composition, source, volume of the unit cell [Å³]
"Zr (β, cI2, Im-3m, 2 atoms per cell)", measured, 47.01
"NiCr2O4 (spinel, Fd-3m, Z = 8, powder, XRD)", measured, 571.6
"PbF2 (Fm-3m, 12 atoms per cell, diffraction)", measured, 209.6
"Na2MgAlF7 (I212121, 44 atoms per cell, 133 K, diffraction)", measured, 513.4
"Mg3Ir (P63/mmc, 8 atoms per cell, diffraction)", measured, 147.5
"GdFeSi (PbFCl type, P4/nmm, Z = 2)", measured, 108.8
"BaTiO3 (hexagonal, P63/mmc, Z = 6)", measured, 400.2
"Rb6Ba4Cu12Se13 (Im-3, 70 atoms per cell, 273 K, diffraction)", measured, 1804
"HgS (cinnabar, P3121, 6 atoms per cell, 298 K, X-ray diffraction)", measured, 141.6
"CoFeTiSn (F-43m, Z = 4, polycrystal, 295 K, powder XRD)", measured, 223.5
"ErRhSn (P-62m, 9 atoms per cell, single crystal, single-crystal X-ray diffraction)", measured, 182.9
"MgCr2O4 (cubic spinel, Fd-3m, 56 atoms per cell, powder, 300 K, X-ray diffraction)", measured, 575.7
"AlCuS2 (I-42d, 16 atoms per cell, diffraction)", measured, 294
"La7Ni3 (P63mc, Z = 2, diffraction)", measured, 576.6
"BaH2Cl2O7 (C2/c, Z = 4, diffraction)", measured, 656.8
"CdGa2Te4 (thiogallate, I-4, 14 atoms per cell)", measured, 438.4
"Fe3NiN (cubic, Fe4N type, Pm-3m, 5 atoms per cell)", measured, 54.18
"Ag3PS4 (Pmn21, 16 atoms per cell, single crystal, 296 K, single-crystal XRD)", measured, 340.1
"NaNbO3 (U, cubic perovskite, Pm-3m, 5 atoms per cell, 1075 K, neutron powder diffraction)", measured, 61.66
"K2TiCl6 (cubic, Fm-3m, Z = 4)", measured, 935.4
"Co2FeAl (Fm-3m, Z = 4, bulk)", measured, 188.1
"Gd3Sc2Ga3O12 (garnet, Ia-3d, Z = 8, single crystal)", measured, 1982
"Mn3Al2Si3O12 (Ia-3d, Z = 8, 205 K, diffraction)", measured, 1565
"Y2Mo3O12 (P-421m, 34 atoms per cell, 293 K, diffraction)", measured, 562.3